{"formula": "Ba2Bi2O5", "sg": "P21/c", "case": "Pb on Bi's site, in the growth that favours it most", "xc": "r2SCAN with HSE06 band edges", "defect formation energy ΔH_D,q (q = -1, E_F = E_V) [eV]": 1.61}
{"formula": "film of In(110) [I4/mmm] on Ti5Si3(10-10) [P6_3/mcm]", "xc": "r2SCAN+rVV10", "ideal work of separation [J/m²]": 2.67, "smallest cross-interface atomic separation [Å]": 2.69, "Φ(film) − Φ(substrate) [eV]": 0.474}
{"formula": "Ga2Al3P3Sb2", "sg": "R3m, rhombohedral", "xc": "PBEsol", "lowest ω_opt(Γ) (< 0 if imaginary) [cm-1]": 36.85}
{"formula": "MgZn2S3", "sg": "P3m1, trigonal", "case": "ε_biax = +0.5% in the (0001) plane", "xc": "PET-OMat-S (machine-learned potential)", "E(ε) − E(0) [meV atom⁻¹]": 0.419, "average in-plane stress (tensile positive) [GPa]": 0.633}
{"formula": "LaTc/Al2O3 stack", "xc": "r2SCAN with HSE06 band edges", "remark": "a learned potential made the glass; doubtful", "hole Schottky barrier [eV]": 5.059}
{"formula": "a-Si0.84Al0.16O0.591N0.886", "xc": "r2SCAN+rVV10", "remark": "a learned potential made the glass", "mass density [g cm⁻³]": 2.905, "modulus of elasticity in tension [GPa]": 186.271, "cation coordination number (mean)": 4.045, "mean nearest-neighbour bond distance [Å]": 1.729, "energy of formation ΔE_f [eV per atom]": -1.772}
{"formula": "Ta2O3(TeO3)2", "sg": "P2_1/c, monoclinic", "case": "N dopant on an O site, Wyckoff position 4e at (0.28, 0.07, 0.91)", "xc": "HSE06", "transition level ε(+3/+2) measured from the VBM [eV]": 1.79, "transition level ε(+3/+2) measured down from the CBM [eV]": 2.88}
{"formula": "Be2CoBr6", "sg": "C2/c", "xc": "r2SCAN+U+rVV10", "convex hull distance ΔE_hull [meV atom⁻¹]": 34, "ρ [g cm⁻³]": 3.91}
{"formula": "Pb2(BO3)Br", "sg": "P321", "xc": "r2SCAN", "mean Pb on-site force constant [N/m]": 123, "mean B on-site force constant [N/m]": 592, "mean O on-site force constant [N/m]": 292, "mean Br on-site force constant [N/m]": 23}
{"formula": "wurtzite InAs", "sg": "P6_3mc, hexagonal", "xc": "PBE0", "computed minimum direct band gap [eV]": 1.099, "experimental value": "InAs (wurtzite, P63mc): band gap 0.44 eV (nanostructure, 300 K, polarized photocurrent spectroscopy)"}
{"formula": "BaCa2Si3O9", "sg": "P-1", "case": "K on Ba's site", "xc": "DD-RSH-CAM", "remark": "further charges may be stable", "transition level ε(0/-1) measured from the VBM [eV]": 2.47, "transition level ε(0/-1) measured down from the CBM [eV]": 6.23}
{"formula": "Hf2GaSi", "sg": "P21/m", "case": "(10-1) surface", "xc": "r2SCAN", "WF [eV]": 4.71}